Calculated properties

fcc Ir, +1.5% (001) biaxial strain; GGA-PBEsol; phonon-limited resistivity at 300 K 4.9 μΩ cm; vs measured: unstrained Ir (Fm-3m): resistivity = 5.1 μΩ cm (295 K, residual resistivity subtracted)
NaHg2TaF8 (space group P2/m, #10); HSE; volume 21.3 Å³/atom
cubic K3Bi, at 0.5 gigapascals; GGA-PBEsol; volume 37.7 Å³/atom; vs measured: K3Bi (P63/mmc) at ambient pressure: volume = 45.17 Å³/atom (diffraction)
V3Mo2N5 (space group R-3m, #166); GGA-PBEsol; density 7.620 g/cm³; mean distance to the nearest neighbour 2.057 Å; lattice constant a 2.889 Å; lattice constant c 37.52 Å; mean distance from the V site to its 6 nearest neighbours 2.039 Å